Calculated properties

| Crystal | Space group | Functional | Isotropic shear modulus [GPa] | Isotropic Young's modulus [GPa] | Isotropic Poisson's ratio | Elastic constant C11 [GPa] | Elastic constant C12 [GPa] | Elastic constant C13 [GPa] | observed |
|---|---|---|---|---|---|---|---|---|---|
| Nb2AlC MAX phase | P63/mmc | vdW-DF2 | 99.5 | 246 | 0.236 | 270 | 81.8 | 108 | shear modulus 117 GPa, Young's modulus 286 GPa (polycrystal, ultrasonic speeds of sound), Poisson's ratio 0.21 |
| Mn5Si3-type Ti5Si3 | - | DFT (PBEsol) | 99.8 | 245 | 0.227 | 298 | 119 | 58.5 | shear modulus 96 GPa (single crystal, Hill average of elastic constants measured by resonance), Young's modulus 225 GPa (Mn5Si3 type), Poisson's ratio 0.22 (hexagonal D88 (Mn5Si3 type), single crystal, derived from measured single-crystal elastic constants), C11 285 GPa (hexagonal Ti5Si3, 298 K), C12 106 GPa (single crystal, rectangular parallelepiped resonance), C13 53 GPa |
| orthorhombic In1 O4 V1 | Cmcm | DFT-LDA | 43.5 | 112 | 0.284 | 214 | 69.5 | 81.6 | - |
| RbTiO(PO4) | Pna21 | revPBE+D3 | 49.6 | 124 | 0.246 | 150 | 39.7 | 44.2 | - |
| CdI2-type CoBr2 | - | r²SCAN+rVV10 | 13.6 | 34.7 | 0.279 | 73.6 | 27.4 | 9.7 | - |
| gray tin (Sn) | - | r²SCAN+D3 | 26.1 | 65.6 | 0.254 | 68.5 | 32.4 | 32.4 | C11 69 GPa (cubic, single crystal), C12 29.3 GPa (gray tin); Sn (I41/amd): shear modulus 17.2 GPa; Sn (tetragonal, I41/amd): Poisson's ratio 0.33 (298 K); Sn (β (tetragonal), I41/amd): Young's modulus 44 GPa |
| cubic C4 K2 N4 Zn1 | Fd-3m | LAK | 1.83 | 5.35 | 0.462 | 30.7 | 19.8 | 19.8 | - |
| Ti2GaN | P63/mmc | MS2 | 121 | 295 | 0.216 | 332 | 83.5 | 107 | - |